DFT results

According to r2SCAN, ZnGa2GeN4 (space group #31) has a bulk modulus B0 of 192 GPa.

At the r2SCAN+rVV10 level, Sn2Te5 (space group #12) shows a bulk modulus B0 of 21 GPa.

According to r2SCAN, HfZr3Mn8 (space group R3m) has a bulk modulus B0 of 77 GPa.

At the MACE-MPA-0 (machine-learned potential) level, Ti2WAl5 (space group #47) shows a bulk modulus B0 of 142 GPa.

According to MACE-MPA-0 (machine-learned potential), ordered Ta0.25Nb0.75N (space group #8) has a bulk modulus B0 of 351 GPa.

According to r2SCAN, MnTi5N6 (space group #12) has a bulk modulus B0 of 272 GPa.

At the r2SCAN level, VReOsGe (space group #216) shows a bulk modulus B0 of 296 GPa.

According to r2SCAN, ScNi7 (space group Fm-3m) has a bulk modulus B0 of 180 GPa.

According to r2SCAN, CsSbF6 (space group #148) has a bulk modulus B0 of 15 GPa.

According to r2SCAN, Fe8Rh3Pd (space group #139) has a bulk modulus B0 of 198 GPa.

According to AFQMC, under hydrostatic pressure, geikielite (MgTiO3) (space group #148) (geometry optimized with r2SCAN) (remark: in a supercell of 10 atoms, carried to the infinite crystal by the RPA) has a bulk modulus B0 of 180 GPa. In the lab, it shows a bulk modulus of 161 GPa (single crystal, high-pressure single-crystal X-ray diffraction).

At the r2SCAN level, Cs2SnF4 (space group Pmmn) shows a bulk modulus B0 of 13 GPa.

At the r2SCAN level, MS2-LiB shows a bulk modulus B0 of 36 GPa.

According to r2SCAN, Hg16Cd15PdO16Se16 (space group P1) has a bulk modulus B0 of 57 GPa.

At the r2SCAN level, YSbO4 (space group #2) shows a bulk modulus B0 of 160 GPa.

At the r2SCAN+U level, AgFe(SeO3)2 (space group Pna21) shows a bulk modulus B0 of 55 GPa.

According to r2SCAN, Ca2Rh4GeP3 (space group P-4m2) has a bulk modulus B0 of 146 GPa.

According to PBEsol, CrB-type YGe has a bulk modulus B0 of 87 GPa.

At the r2SCAN+U level, Sr15Cu8CdO24 (space group C2) shows a bulk modulus B0 of 109 GPa.

According to r2SCAN+rVV10, C9H9FN2O (space group #2) has a bulk modulus B0 of 16 GPa.

At the r2SCAN level, BaCaHgBi2 (space group #36) shows a bulk modulus B0 of 33 GPa.

At the r2SCAN level, Sc3Si2 (space group P4/mbm) shows a bulk modulus B0 of 95 GPa.

According to r2SCAN, Ba3Ga2NbO9 (space group #164) has a bulk modulus B0 of 160 GPa.

At the r2SCAN level, FeAlSi (space group #107) shows a bulk modulus B0 of 164 GPa.

At the PBEsol level, Cd6ZnS2Se5 (space group R3m) shows a bulk modulus B0 of 56 GPa.

According to r2SCAN, CaAuZnGa2 (space group Imm2) has a bulk modulus B0 of 75 GPa.

At the r2SCAN+U level, Ca4Mn2Al2O11 (space group #69) shows a bulk modulus B0 of 165 GPa.

At the r2SCAN level, LaRh5Sb2 (space group #71) shows a bulk modulus B0 of 156 GPa.

According to MS2, MAX-phase Ti2AlN has a bulk modulus B0 of 168 GPa. In the lab, it shows a bulk modulus of 169 GPa (powder, synchrotron X-ray diffraction in a diamond anvil cell to about 50 GPa).

According to r2SCAN, MnFe2AlC (space group #12) has a bulk modulus B0 of 147 GPa.

At the r2SCAN level, CdSnGeAsP (space group P1) shows a bulk modulus B0 of 58 GPa.

At the r2SCAN level, NiIr3 (space group #166) shows a bulk modulus B0 of 327 GPa.